Reported measurements

Task: give the experimental result for Pr (A1 (fcc), Fm-3m, 4 atoms per cell).
Answer: unit cell volume 139 Å³

Task: give the experimental result for Ba2FeReO6 (Fm-3m, Z = 4, powder XRD).
Answer: unit cell volume 522 Å³

Q: What unit cell volume has been measured for PrB6 (Pm-3m, Z = 1, 300 K, X-ray diffraction)?
A: 71 Å³.

Task: give the experimental result for Ta2V3Ge (C14 Laves, P63/mmc, Z = 2, approximate composition).
Answer: unit cell volume 183 Å³

Q: What unit cell volume has been measured for Er2Mo3H2Se2O17 (P21/m, 52 atoms per cell, 293 K, diffraction)?
A: 670 Å³.

Q: What unit cell volume has been measured for NbN (Fm-3m, 8 atoms per cell, diffraction)?
A: 84 Å³.

Task: give the experimental result for NaCrS2 (R-3m, hexagonal axes, Z = 3, 4 K, diffraction).
Answer: unit cell volume 212 Å³

Task: give the experimental result for K2Ca2C3O9 (R3, hexagonal axes, 96 atoms per cell, 293 K, diffraction).
Answer: unit cell volume 1260 Å³

Task: give the experimental result for C7H8O2S (P-1, Z = 2, 293 K, diffraction).
Answer: unit cell volume 372 Å³

Q: What unit cell volume has been measured for RbUO3 (cubic perovskite, Pm-3m, Z = 1)?
A: 81 Å³.

Task: give the experimental result for RbAuF4 (I4/mcm, Z = 4, single crystal, single-crystal diffraction).
Answer: unit cell volume 455 Å³

Q: What unit cell volume has been measured for TmSb (NaCl type, Fm-3m, 8 atoms per cell)?
A: 226 Å³.